DFT results

MnFeCo2P2 [#26] was studied in DFT (r2SCAN), where its magnetic moment equals 0.86 μB/atom.
Within DFT (r2SCAN), La2Ir2Zn [Immm] is found to have an elastic constant (C11) of 159 GPa, an elastic constant (C12) of 88.5 GPa, an elastic constant (C13) of 95.6 GPa, an elastic constant (C22) of 170 GPa, an elastic constant (C23) of 61.7 GPa and an elastic constant (C33) of 154 GPa.
The (100) facet of Ra3V4O13 [#15] was studied in DFT (r2SCAN) (remark: about 2.1 eV more on a face of like energy), where its surface semilocal electron affinity equals 2.33 eV and its surface semilocal ionisation energy equals 5.69 eV.
Within r2SCAN+U, Ni2Co3Te3O16 [#8] is found to have an effective density of valence states at 300 K of 6.8e+20 per cm³, a distance to the next valence band of its spin of 0.12 eV and a distance to the valence top of the other spin of 0.11 eV.
Within r2SCAN+rVV10, α-Rb2Te [#62] (evaluated at temperature T = 300 K) is found to have a lattice thermal conductivity (a) of 0.45 W/(m K), a lattice thermal conductivity (b) of 0.41 W/(m K) and a lattice thermal conductivity (c) of 0.50 W/(m K).
a Zr3Si (110) contact on AlP (110) was studied in r2SCAN+rVV10 with HSE06 band edges (remark: this method failed a lab check: a barrier's change between two metals on one substrate), where its electron barrier equals 0.65 eV and its hole barrier equals 1.62 eV.
Within SCAN+rVV10, Sr2HfZrSb4 [#10] (lattice fixed to that of Ca2HfZrSb4) is found to have a density of states within about 0.2 eV of the Fermi level of 0.181 states/eV per atom.
LaSeO [#139] was studied in DFT (PBEsol), where its lowest optical phonon at the zone centre (negative if imaginary) equals 61.66 cm⁻¹.
Within PBE+D3, Bi12TiO20 [I23] is found to have an elastic constant C33 of 122 GPa, an elastic constant C44 of 25.3 GPa and an elastic constant C66 of 25.3 GPa. When it is measured, the C44 is 24 GPa (295 K).
RbK2SnSb3 [#8] was studied in r2SCAN+rVV10, where its interband ε2 (3 eV) equals 15 and its interband ε2 (5 eV) equals 6.0.
The (S_As + B_Ga) complex in zincblende GaAs [#216] was studied in hybrid DFT (HSE06), where its binding energy (positive if they attract) (Fermi level at the valence band's top) equals -0.38 eV, its binding energy (positive if they attract) (Fermi level at mid-gap) equals -0.38 eV, its binding energy (positive if they attract) (Fermi level at the conduction band's bottom) equals -0.22 eV and its binding energy (positive if they attract) (between neutral defects) equals -0.22 eV.
Within DFT (r2SCAN), Hf2ZrTiO8 [C2/m] is found to have a volume of 12.0 Å³/atom.
YMnC [#134] (double counting: fixed, bands: r2scan, kelvin: 600) was studied in r2SCAN+DMFT at 600 K with a fixed double counting, paramagnetic, where its paramagnet's gap by DMFT equals 0.0 eV, its paramagnet's largest lasting local moment along one axis by DMFT equals 2.61 μB and its largest instantaneous local moment along one axis by DMFT equals 3.01 μB.
Within r2SCAN with HSE06's shift, amorphous 67.9ZnO–19Ga2O3–13.1HfO2 (mol%) (remark: a learned potential made the glass) is found to have a refractive index at 633 nm of 1.986.
Within DFT (r2SCAN), HfO2 [#164] is found to have a magnetic moment of 0.00 μB/atom.
Within TM, TiNi3Ge2 [#194] is found to have a calculated band gap of 0.00 eV.
CeRh6Si4 [#187] was studied in DFT (r2SCAN), where its formation energy equals -1.03 eV/atom.
Within DFT (r2SCAN), the (0001) facet of corundum-type Ga2O3 is found to have a surface energy of 1.23 J/m2.
Within DFT (r2SCAN), La4MnZn [C2/m] is found to have a states at the Fermi level per eV per atom of its element (La 5d) of 1.03, a states at the Fermi level per eV per atom of its element (La 4f) of 0.11, a states at the Fermi level per eV per atom of its element (Mn 3d) of 0.57 and a states at the Fermi level per eV per atom of its element (Zn 3d) of 0.016.
BaNdFe2O5 [#51] was studied in r2SCAN+U, where its largest spin moment within a sphere without 4f moments equals 3.72 μB and its best other order less best altermagnet equals -96 meV per magnetic atom.
Within DFT (r2SCAN), TiVAg [I4/mmm] is found to have a formation energy of 0.07 eV/atom.
Sc2RuCo [P4/mmm] was studied in hybrid DFT (HSE06), where its elastic Debye temperature equals 455.2 K.
Within r2SCAN+rVV10, Al (100) on top of LaZn5 (10-10) is found to have a work of separation of 2.36 J/m², a shortest distance across of 2.45 Å and a contact potential of 0.205 eV.
Within r2SCAN+rVV10, C9H14N4O [P-1] is found to have a mean Bader basin volume (C) of 7.2 Å³, a mean Bader basin volume (H) of 5.8 Å³, a mean Bader basin volume (O) of 13.2 Å³ and a mean Bader basin volume (N) of 14.6 Å³.